Computed values

tetragonal Li2N2Si (space group I-42d) was studied in r2SCAN+rVV10, where its density equals 2.54 g/cm³ and its cohesive energy equals 4.69 eV/atom. tetragonal In3Li2 (space group P4/mmm) (wavelength: 532, thickness: 10) was studied in PBEsol, for the best-conducting or the mean polarisation, where its energy of the lowest plasmon for the best-conducting or the mean polarisation equals 11.13 eV. rhombohedral AgInS2 (space group R-3m) was studied in PBE, where its density equals 5.85 g/cm³, its energy above competing phases equals 92 meV/atom, its cohesive energy equals 3.09 eV/atom and its states at Fermi level equals 0.06 per eV per atom. As measured, AgInS2 (chalcopyrite, I-42d) has a density of 5 g/cm³ (X-ray). O3-type CoNaO2 (under an applied pressure of 7.5 GPa) was studied in PET-OMAD-S (machine-learned potential), where its mean lattice thermal conductivity at 300 K equals 41.78 W/(m K), its lattice thermal conductivity across the c axis at 300 K equals 54.93 W/(m K), its lattice thermal conductivity along the c axis at 300 K equals 15.50 W/(m K) and its mean lattice thermal conductivity at 300 K with a single isotope of each element equals 41.81 W/(m K). Measurements on CoNaO2 (R-3m) at ambient pressure find a thermal conductivity of 37 W/(m K) (in the basal plane, 300 K). tetragonal AlCu (space group P4/nmm) was studied in LDA, where its volume equals 12.7 Å³ per atom. In experiments on AlCu (C2/m), the volume is 14.03 Å³/atom (diffraction). Within PBEsol, from the optical spectrum, cubic Au2MgSc (space group Fm-3m) (wavelength: 633, thickness: 10) is found to have a plasma energy of the free electrons of 6.55 eV. tetragonal B4Co4Y (space group P4_2/nmc) was studied in r2SCAN (remark: the magnetic order is undecided), where its largest atomic moment equals 0.64 μB, its magnetisation equals 0.00 T, its size of the spin polarisation at Fermi level equals 0.0 % and its lead of parallel spins over the best other order equals -1 meV per magnetic atom. monoclinic Fe3Mo2O18V3 (space group P2_1/m) was studied in r2SCAN+U, where its density equals 2.70 g/cm³ and its energy above competing phases equals 30 meV/atom.